Calculations on a substitutional Bi impurity at the Ca site in brownmillerite-type Ca₂Al₂O₅ (1/8 substitution) with hybrid DFT (HSE06) yield a calculated largest energy gap near the Fermi level of 2.730 eV, a calculated energy of the lowest unoccupied state relative to the highest occupied state of 1.662 eV, a net spin magnetic moment per cell of 1 μ_B and a largest single-site spin moment (m_max) of 0.154 μ_B.
In experiments on undoped LaVO4 (monoclinic monazite, P21/c), the band gap is 3.5 eV (powder). With hybrid DFT (HSE06), we obtain for Sr substituting for V in tetragonal LaVO4 (I41/amd) (1 in 6) (remark: doubtful) a calculated largest energy gap near the Fermi level of 1.940 eV.
With hybrid DFT (HSE06), we obtain for AgIn5S4Se4 (P-42m) a calculated largest energy gap near the Fermi level of 1.206 eV and a calculated energy of the lowest unoccupied state relative to the highest occupied state of 1.206 eV.
With HISS+SOC, we obtain for CuHg₂BSe₄ (I4̄) a calculated largest energy gap near the Fermi level of 1.135 eV and a calculated energy of the lowest unoccupied state relative to the highest occupied state of 1.135 eV.
Experimentally, undoped I (Cmce) has a band gap of 1.3 eV. With HISS, we obtain for a neutral lattice vacancy (site 2 of 2) in I (P2/c) (32-atom supercell) (remark: doubtful) a calculated largest energy gap near the Fermi level of 0.671 eV.
With B3LYP, we obtain for Pb₄Sn₂S₃Te₃ (P3m1) a calculated largest energy gap near the Fermi level of 1.210 eV and a calculated energy of the lowest unoccupied state relative to the highest occupied state of 1.210 eV.
With vdW-DF3-opt1, we obtain for wurtzite-derived Zn₃MoN₄ a calculated largest energy gap near the Fermi level of 2.107 eV and a calculated energy of the lowest unoccupied state relative to the highest occupied state of 2.107 eV.
Calculations on a neutral N antisite on the B site in CsBC₄N₄ (I4₁/a) (40-atom supercell) with hybrid DFT (HSE06) yield a calculated largest energy gap near the Fermi level of 3.492 eV and a calculated energy of the lowest unoccupied state relative to the highest occupied state of 3.492 eV.
With DFT (LDA), we obtain for a neutral As vacancy (site 4 of 5) in InAl7PAs7 (Cm) (32-atom cell) a calculated largest energy gap near the Fermi level of 0.215 eV and a calculated energy of the lowest unoccupied state relative to the highest occupied state of 0.000 eV.
Calculations on a neutral Cl monovacancy in Rb₂PdF₂Cl₂ (Pmm2) (28-atom supercell) with DFT (PBEsol) yield a calculated largest energy gap near the Fermi level of 1.407 eV and a calculated energy of the lowest unoccupied state relative to the highest occupied state of 0.841 eV.
With r2SCAN+D4, we obtain for a neutral Mg interstitial in Mg2Cd3ZnSe6 (Cm) (36-atom cell) a calculated largest energy gap near the Fermi level of 0.758 eV and a calculated energy of the lowest unoccupied state relative to the highest occupied state of 0.293 eV.
With BLYP, we obtain for a substitutional Zn impurity at the Ge site (4-fold site) in Ge₃N₄ (I4₁/amd) (1/12 substitution) (remark: doubtful: the moment doesn't fit the electron count, so bands are partly filled on this k-mesh) a calculated largest energy gap near the Fermi level of 1.769 eV and a calculated energy of the lowest unoccupied state relative to the highest occupied state of 0.000 eV.
Calculations on a neutral native O interstitial in CaPbSn₂O₆ (calcium lead tin oxide) (Amm2) (30-atom supercell) with DD-r2SCANH yield a calculated largest energy gap near the Fermi level of 3.268 eV and a calculated energy of the lowest unoccupied state relative to the highest occupied state of 3.268 eV.
Calculations on a substitutional P impurity at the N site (next to 1 Ge, 1 Hf and 2 Si) in HfGe₃Si₂N₈ (C2/m) (1/16 substitution) with N12-SX yield a calculated largest energy gap near the Fermi level of 1.471 eV and a calculated energy of the lowest unoccupied state relative to the highest occupied state of 1.471 eV.
When undoped AgInO2 (R-3m) is measured, the band gap is 2.0 eV. Calculations on a substitutional Ga impurity at the In site in 3R-AgInO₂ (1/7 substitution) with B3PW91 yield a calculated largest energy gap near the Fermi level of 1.989 eV and a calculated energy of the lowest unoccupied state relative to the highest occupied state of 1.989 eV.
Calculations on a substitutional Ge impurity at the Si site in Rb₂SiS₃ (C2/m) (1/6 substitution) with hybrid DFT (HSE06) yield a calculated largest energy gap near the Fermi level of 3.696 eV and a calculated energy of the lowest unoccupied state relative to the highest occupied state of 3.696 eV.
Calculations on a neutral Ga monovacancy in Ga₂S₂Se (I4₁md) (40-atom supercell) with HISS yield a calculated largest energy gap near the Fermi level of 2.182 eV, a calculated energy of the lowest unoccupied state relative to the highest occupied state of 2.182 eV, a net spin magnetic moment per cell of 1 μ_B and a largest single-site spin moment (m_max) of 0.360 μ_B.
Experiment gives undoped SiO2 (α-quartz, P3121) a band gap of 8.9 eV. Calculations on a substitutional Se impurity at the O site (site 1 of 2) in SiO₂ (Ibam) (1/36 substitution) with HSEsol (remark: doubtful: the cell isn't fully relaxed) yield a calculated largest energy gap near the Fermi level of 5.638 eV and a calculated energy of the lowest unoccupied state relative to the highest occupied state of 5.638 eV.
Calculations on a neutral Te-on-W antisite (12-fold site) in a sheet of WSTe (36-atom cell) with hybrid DFT (HSE06) yield a calculated largest energy gap near the Fermi level of 0.692 eV and a calculated energy of the lowest unoccupied state relative to the highest occupied state of 0.511 eV.
With hybrid DFT (HSE06), we obtain for a substitutional Br impurity at the I site (site 2 of 4) in MoI₃ (molybdenum iodide) (Pmmn) (1/24 substitution) a calculated largest energy gap near the Fermi level of 2.534 eV, a calculated energy of the lowest unoccupied state relative to the highest occupied state of 2.534 eV, a net spin magnetic moment per cell of 0.000 μ_B and a largest single-site spin moment (m_max) of 2.323 μ_B.
With DFT (LDA), we obtain for Au substituting for Mg in Ca3MgO4 (Pmmm) (1 in 4) a calculated largest energy gap near the Fermi level of 1.602 eV and a calculated energy of the lowest unoccupied state relative to the highest occupied state of 0.052 eV.
Calculations on In₄Ga₃P₆As (R3m) with DFT (PBEsol) (remark: doubtful: it relaxed to a cell whose proportions differ from the given one's by over 8%) yield a calculated largest energy gap near the Fermi level of 0.227 eV and a calculated energy of the lowest unoccupied state relative to the highest occupied state of 0.227 eV.
With TPSS, we obtain for KNbO₃ (potassium niobium oxide) (Amm2) a calculated largest energy gap near the Fermi level of 2.350 eV and a calculated energy of the lowest unoccupied state relative to the highest occupied state of 2.350 eV.
With hybrid DFT (HSE06), we obtain for neutral interstitial Li in ordered Ge₀.₁₈₇₅Si₀.₈₁₂₅ (Pmm2) (32-atom supercell) a calculated largest energy gap near the Fermi level of 0.906 eV and a calculated energy of the lowest unoccupied state relative to the highest occupied state of 0.000 eV.
As measured, Mn3O4 (I41/amd) has an ordered moment of 4.2 μB (give or take 0.1, for Mn²⁺ on the tetrahedral site, the largest, at 10 K, by neutron diffraction, on a powder of the natural mineral). Calculations on Mn₃O₄ (manganese oxide) (I4₁/a) with hybrid DFT (HSE06) yield a calculated largest energy gap near the Fermi level of 2.712 eV, a calculated energy of the lowest unoccupied state relative to the highest occupied state of 2.712 eV and a largest single-site spin moment (m_max) of 4.488 μ_B.
Calculations on a neutral Ge antisite on the Si site (next to 2 Ge and 2 Si) in ordered Sn₀.₁₂₅Ge₀.₁₂₅Si₀.₇₅ (Amm2) (64-atom supercell) with hybrid DFT (HSE06) yield a calculated largest energy gap near the Fermi level of 0.696 eV and a calculated energy of the lowest unoccupied state relative to the highest occupied state of 0.696 eV.
Calculations on Pb substituting for In in InSnGaF6 (P3) (25% Pb) with hybrid DFT (HSE06) yield a calculated largest energy gap near the Fermi level of 3.533 eV and a calculated energy of the lowest unoccupied state relative to the highest occupied state of 0.000 eV.
Experiment gives undoped Ga0.25Al0.75As (alloy, F-43m) a band gap of 2.0 eV (300 K, indirect, Schottky barrier photoresponse). With hybrid DFT (HSE06), we obtain for a neutral As vacancy in GaAl3As4 (I-42m) (32-atom cell) (remark: doubtful: the moment doesn't fit the electron count, so bands are partly filled on this k-mesh) a calculated largest energy gap near the Fermi level of 0.913 eV, a calculated energy of the lowest unoccupied state relative to the highest occupied state of 0.000 eV, a net spin magnetic moment per cell of 0.501 μ_B and a largest single-site spin moment (m_max) of 0.047 μ_B.
In the lab, undoped ZnSnO3 (R-3) shows an optical gap of 3.7 eV (at an unstated temperature, by optical absorption). With optB88-vdW, we obtain for a substitutional Te impurity at the Zn site in ilmenite-type ZnSnO₃ (1/8 substitution) a calculated largest energy gap near the Fermi level of 1.113 eV and a calculated energy of the lowest unoccupied state relative to the highest occupied state of 1.113 eV.
Calculations on Se substituting for O (site 2 of 4) in Ga2GeO5 (Pnnm) (1 in 20) with MS-B86bl yield a calculated largest energy gap near the Fermi level of 2.124 eV and a calculated energy of the lowest unoccupied state relative to the highest occupied state of 2.124 eV.
With TASK, we obtain for Ga₄Al₃As₇ (gallium aluminum arsenide) (C2) a calculated largest energy gap near the Fermi level of 2.412 eV and a calculated energy of the lowest unoccupied state relative to the highest occupied state of 2.412 eV.
Experimentally, undoped La2CrO6 (C2/c) has a band gap of 2.39 eV (powder, diffuse reflectance absorption edge). With optB88-vdW, we obtain for a substitutional N impurity at the O site (site 3 of 3) in La₂CrO₆ (lanthanum chromium oxide) (C2/c) (1/24 substitution) (remark: doubtful) a calculated largest energy gap near the Fermi level of 0.862 eV.